Computed values

PBEsol predicts that In2Ni3Ge (P6/mmm) ((11-20) plane strained biaxially by -2.4%) has a lowest optical phonon frequency at Γ (imaginary shown as negative) of -47.22 cm^-1. r2SCAN+rVV10 gives PtTeICl (P21/m) a per-atom electron population of the occupied Pt(5d) states of 8.8, a DOS-weighted average of E − E_VBM over occupied Pt 5d states of -3.78 eV, a per-atom electron population of the occupied Te(5s) states of 1.9, a DOS-weighted average of E − E_VBM over occupied Te 5s states of -11.66 eV, a per-atom electron population of the occupied Te(5p) states of 3.6 and a DOS-weighted average of E − E_VBM over occupied Te 5p states of -4.18 eV. r2SCAN+rVV10 gives Na2TlHoBr6 (R3) (remark: 4f levels left out) an energy above the convex hull of 20 meV/atom, a ρ of 4.63 g/cm³ and a SOC-corrected formation energy of -1.726 eV/atom. r²SCAN gives Ga2Ni2YLa (P-3m1) a C11 of 127 GPa, a C12 of 94.8 GPa, a C13 of 72.6 GPa, a C33 of 78.5 GPa, a C44 of 21.0 GPa and a C14 of 7.7 GPa. r²SCAN predicts that AgSrF4 (C2/m) has a net magnetic moment μ of 0.00 μ_B/atom. r²SCAN gives AgPtPdSb (F-43m) a volume per atom of 17.3 Å3/atom. PBEsol+DMFT at 600 K predicts that Nb11CrN6 (Cm) (double counting: following, bands: pbesol, kelvin: 600) has a spectral weight on magnetic ions normalised to the total at the poorer edge of the DMFT energy gap, assigned 0 if there is no gap or a broad band sets it of 0.00 %. rVV10 predicts that K2CN2 (potassium cyanamide) (C2/m) has a calculated lowest direct bandgap of 2.946 eV. r2SCAN+rVV10 predicts that AuTeO4 (Cmmm) has a R at λ = 450 nm of 16 %, a R at λ = 550 nm of 18 %, a R at λ = 633 nm of 21 % and a R at λ = 650 nm of 22 %. r²SCAN predicts that CuMgZn2Se4 (I-42m) (at 300 K) has a median free path of the heat carriers of 100 nm, a median vg (heat carriers) of 2.1 km/s and a thermal-conductivity-weighted median phonon lifetime of 46 ps. r²SCAN gives a ZnZr2Y(110) slab (P4mm) (film thickness 9.3 Å) a WF of 3.36 eV. PET-OMat-S (machine-learned potential) predicts that Ga2GeSe (I-42d) (P = 4 GPa) has a lowest optical phonon frequency at Γ (imaginary shown as negative) of 60.08 cm^-1. r²SCAN predicts that Al6AuPdBa2 (R-3m) has an average net Bader charge per Ba atom of 1.20 e, an average net Bader charge per Pd atom of -3.71 e, an average net Bader charge per Au atom of -2.73 e and an average net Bader charge per Al atom of 0.68 e. r2SCAN+rVV10 predicts that Cl3F (Cmc21) has a volume per atom of 23.3 Å3/atom. r²SCAN predicts that TaLuSe4 (P2/c) has a volume per atom of 24.5 Å3/atom. r2SCAN+rVV10 gives 1L bismuth selenide supported on copper(100) (remark: the sheet didn't stay whole) an unrelaxed work of separation W_sep of 1.781 J/m², a sheet-to-surface distance of 2.055 angstrom and a contact work function of 4.642 eV. HSE06 with spin–orbit coupling gives conduction electrons in TiAl4O8 (C2/m) a Seebeck coefficient (1e+18 cm⁻³ doping, 300 K) of -696 uV/K, a Seebeck coefficient (1e+19 cm⁻³ doping, 300 K) of -497 uV/K, a Seebeck coefficient (1e+20 cm⁻³ doping, 300 K) of -298 uV/K and a Seebeck coefficient (1e+21 cm⁻³ doping, 300 K) of -94 uV/K. r²SCAN predicts that RhMgLiF6 (P42nm) has a calculated band gap of 2.59 eV. In experiments on EuLiPSe4 (Ama2), the band gap is 2.0 eV. B3LYP predicts that EuLiPSe4 (Ama2) has a calculated band gap of 2.22 eV. r²SCAN gives InCoZr (P-62m) an absorption cross section per unit volume of a small sphere in water from 400 to 700 nm of 11 μm²/μm³ and an absorption cross section per unit volume of a small sphere in water from 700 to 1350 nm of 3.3 μm²/μm³. In experiments on Fe6ZnBaO11 (R-3m), the density is 5.46 g/cm³ (Y-type hexaferrite (Zn2Y), single crystal). r2SCAN+U gives Zn2Y (Fe6ZnBaO11) an energy above the convex hull of 10 meV/atom and a ρ of 5.43 g/cm³. PET-OMat-S (machine-learned potential) predicts that Al2Cs2P2S (C2/m) ((001) plane strained biaxially by +1%) (remark: without LO-TO splitting) has an ω_max(Γ) of 410 cm^-1. r²SCAN gives Y3NaSiS7 (P63) (at 300 kelvin) an upper cut-off frequency enclosing 50% of the integrated spectral thermal conductivity κ(ω) for 100 nm grains of 54 cm^-1 and an upper cut-off frequency enclosing 90% of the integrated spectral thermal conductivity κ(ω) for 100 nm grains of 154 cm^-1. B1WC gives PbCdO3 (R-3) (lattice parameters set to CdSnO3 values) a calculated band gap of 1.36 eV.